DFT results

crystal; space group; system; method; result; expt.
glaserite-type Tl2MoO4; P-3m1; -; r2SCAN; "basal-plane hole effective mass 2.7 m_0; hole effective mass along [001] 1.5 m_0"; -
Cu6 Ge1 Si1; #123; -; r2SCAN; "unscreened free-carrier plasma energy ħω_p 8.05 eV; smallest principal Drude plasma energy ħω_p 7.95 eV; energy of the lowest plasmon mode 17.77 eV; Q_LSP (−ε′/ε″) at 633 nm 2.8; absorptance averaged over the solar spectrum in the opaque limit 23 %; daylight transmittance of a 10 nm film 45 %"; -
Y4In2O; I4/mmm; element: O; r2SCAN, harmonic; "min. optical phonon freq. at Γ (DFT-r2SCAN, neg. if imag.) 56 1/cm; highest q = 0 phonon frequency from the analytic part of the r2SCAN dynamical matrix 410 1/cm; min. cell-doubling phonon freq. (r2SCAN, imaginary as negative) 20 1/cm; softest unstable phonon frequency calculated with the r2SCAN functional (negative, or 0 if there is none) 0 1/cm; ω_max (r2SCAN) 450 1/cm; average phonon frequency (r2SCAN) 148 1/cm"; -
Cu4 Ti1 Zn1; #47; -; r2SCAN; "principal EFG component V_zz at the Ti site 2.75 ×10²¹ V/m²; Ti quadrupolar asymmetry parameter η_Q 0.26; absolute value of the nuclear quadrupole coupling constant of titanium 16.4 MHz; max. NQR freq. (Ti) 3.49 MHz; principal EFG component V_zz at the Zn site -0.49 ×10²¹ V/m²; Zn quadrupolar asymmetry parameter η_Q 0.68"; -
CsIn3O5; Pnma; -; r2SCAN; total magnetic moment per atom 0.00 μB per atom; -
La4Ag2InAl; R-3m; -; r2SCAN; "modulus of elasticity in shear 16.5 GPa; elastic modulus 44.5 GPa; Poisson's ratio σ 0.35; volumetric mass density 6.53 g/cc; bulk modulus 50.2 GPa; A_U 0.96"; -
Br1 S1 Sb1; #62; -; r2SCAN+rVV10; volume 26.8 Å³/atom; volume = 26.75 Å³/atom (diffraction)
half-Heusler MgCuBi; F-43m; (100) surface; PBEsol; surface energy γ 0.80 J/m²; -